Simulation summary

- Al2Cu3RhTi2 (P3m1, #156): r²SCAN E_f -0.43 eV per atom
- ZnTe (F-43m): revPBE mean atomic volume 30.4 Å³/atom [experiment: volume 28.08 Å³/atom (diffraction)]